r2SCAN run on Ga2S3 (gallium(III) sulfide) (P2_1/c) finished: Ga–S nearest-neighbor distance = 2.21 Å
r2SCAN+rVV10 run on BaFe2Se3 (Pmc2_1) finished: mean on-site force constant Φii of Ba = 39 N/m, mean on-site force constant Φii of Fe = 147 N/m, mean on-site force constant Φii of Se = 110 N/m
r2SCAN+rVV10 run on CuInGa4Te8 (P-42m) finished: stiffness coefficient c11 = 56.9 GPa, stiffness coefficient c12 = 34.9 GPa, stiffness coefficient c13 = 25.9 GPa, stiffness coefficient c33 = 53.3 GPa, stiffness coefficient c44 = 25.5 GPa, stiffness coefficient c66 = 34.9 GPa
r2SCAN+rVV10 run on AsGa2Te (P-3m1) finished: V/N = 26.5 Å³/atom
r2SCAN run on CdRhZr4 (P4/mmm) finished: formation energy from the elements = -0.36 eV/atom
WC run on Al3B2N5 (R3m), neutral nitrogen monovacancy (V_N) (site 5 of 5), 40-atom host supercell, chemical potentials taken from the elemental phases (remark: doubtful: it includes the strain energy of another functional's geometry) finished: defect formation energy = 5.51 eV
r2SCAN run on CsO6TeU (Imma) finished: formation energy relative to the convex hull = 0.0 meV/atom, cohesion energy = 5.13 eV/atom, ρ_calc = 6.29 g cm⁻³, formation enthalpy with spin-orbit coupling = -2.315 eV/atom
r2SCAN+rVV10 run on alpha-CsCl (Pm-3m) finished: bulk elastic modulus = 21 GPa; vs expt.: bulk modulus = 18.2 GPa (295 K, average of room-temperature measurements in Landolt-Börnstein)